monoclinic ordered Ga₀.₇₅Al₀.₂₅N (No. 8) by r2SCAN -> average linear TEC at T = 100 K 0.6 ×10⁻⁶ K⁻¹, average linear TEC at T = 200 K 2.2 ×10⁻⁶ K⁻¹, average linear TEC at T = 300 K 3.6 ×10⁻⁶ K⁻¹, average linear TEC at T = 400 K 4.5 ×10⁻⁶ K⁻¹, average linear TEC at T = 500 K 5.0 ×10⁻⁶ K⁻¹, average linear TEC at T = 700 K 5.6 ×10⁻⁶ K⁻¹
melt-quenched amorphous Ta₀.₈₃Bi₀.₁₇O₂.₃₃ by r²SCAN+rVV10 (remark: a learned potential made the glass) -> mass density ρ_m 7.77 g/cm3
La4Cu2Ag5 (P2/m) by r2SCAN -> real part of the dielectric function at 633 nm -6.6, imaginary dielectric function ε_2(633 nm) 11
hexagonal RhIrZn₄Ge₂ (rhodium iridium zinc germanide) (No. 187) by r2SCAN -> ε_2^inter(3 eV) 13, ε_2^inter(5 eV) 12
wolframite-type magnesium molybdate, (001) face, thickness t = 9.8 Å by r2SCAN -> calculated minimum direct band gap 3.507 eV; vs measured: bulk MgMoO4 (C2/m): band gap 4.97 eV (single crystal, optical absorption edge)
tetragonal RhNiSi₂ (rhodium nickel silicide) (No. 99) by SevenNet-l3i5 (machine-learned potential) (remark: doubtful: it relaxed to a cell whose proportions differ from the given one's by over 8%) -> min. optical phonon freq. at Γ (imag. as negative) 149.4 cm^-1
orthorhombic intermetallic Y₂NiPtGa₄ (No. 38) by r2SCAN -> ε_2^inter(3 eV) 13, ε_2^inter(5 eV) 10
orthorhombic Zr₂B (zirconium boride) (No. 63) by r2SCAN (remark: metallic, and in good metals electrons carry most of the heat) -> Pugh ratio (K/G) 1.57, compressional wave velocity 5.96 km/s, shear wave velocity 3.50 km/s, v_m 3.88 km/s, θ_D 451 K, minimum phonon thermal conductivity 1.1 W m-1 K-1
tungstenite (tungsten disulphide) (No. 194), Cr replacing W (Cr_W) by HSE06 -> acceptor ionization energy (0/−1) 0.77 eV, (0/−1) acceptor level below the conduction band 0.82 eV
MgIr2O6 (P42/mnm) by r2SCAN -> bulk elastic modulus 227 GPa
cubic V₆AlAs (vanadium aluminum arsenide) (No. 200) by r2SCAN -> L* 81, a* 1, color parameter b* -1, chroma C* 2
Co4Ni3Sn7 (P6/mmm), (0001) surface by r2SCAN -> r²SCAN ΔE_ads(H) -0.64 eV, r²SCAN ΔE_ads(S) -1.31 eV, hydrogen adsorption energy minus sulfur adsorption energy with the r2SCAN meta-GGA functional 0.68 eV
Cu2MoBr6 (R-3) by rVV10 -> C13 10.33 GPa, C33 33.31 GPa, C44 5.48 GPa, largest atomic spin magnetic moment 1.793 μ_B, ν_H 0.344
orthorhombic ordered GaSn₀.₅Ge₀.₅S₃ (No. 43), cell and ions relaxed in r2SCAN+rVV10 by GLLB-SC -> calculated electronic band gap 2.4 eV
C18H20N4O8 (P-1) by r²SCAN+rVV10 -> number of electrons in occupied 2p states per N atom 3.9, mean energy of the filled nitrogen 2p states measured from the valence band edge -6.07 eV
orthorhombic lead hafnate (PbHfO₃) (No. 46), [001]–[010] shear strain: +1.5% by r2SCAN -> calculated electronic band gap 2.2 eV; vs measured: unstrained PbHfO3 (perovskite, Pbam): band gap 3.4 eV (optical measurement)
tetragonal intermetallic Sc₃Fe₂Au (No. 123) by PET-OMat-S (machine-learned potential) -> volume 17 A^3/atom
weberite cadmium pyroantimonate by HSE06 -> electronic dielectric constant 3.99, n 2.00, optical birefringence 0.028, normal-incidence reflectance below the band gap 0.111, optical polarizability 16.3 Å³ per formula unit
Ca2Mn2O5 (Cm) by r²SCAN+U -> magnetic polarization J 0.84 T, spin polarization ratio at the Fermi level 100 %
calcite-type VBO3 (R-3c) by HSE06 -> electronic dielectric constant 4.05, n 2.01, optical birefringence 0.087, normal-incidence reflectance below the band gap 0.113, optical polarizability 5.41 Å³ per formula unit
monoclinic Pb₂CaO₂Cl₂ (No. 12) by r²SCAN+rVV10 -> stiffness coefficient c46 -2.6 GPa
AgGaGeSe4 (I-4), holes by HSE06 with spin–orbit coupling -> Seebeck coefficient α for a doping density of 1e+18/cm³ at 300 K 630 uV/K, Seebeck coefficient α for a doping density of 1e+19/cm³ at 300 K 437 uV/K, Seebeck coefficient α for a doping density of 1e+20/cm³ at 300 K 265 uV/K, Seebeck coefficient α for a doping density of 1e+21/cm³ at 300 K 125 uV/K
orthorhombic ZrNiGe (zirconium nickel germanide) (No. 62) by r2SCAN -> L* 75, a* 1, color parameter b* 1, chroma C* 2
cubic intermetallic Pt₁₂SnPb₃ (No. 229) by PET-OMAD-S (machine-learned potential) -> bulk elastic modulus 188 GPa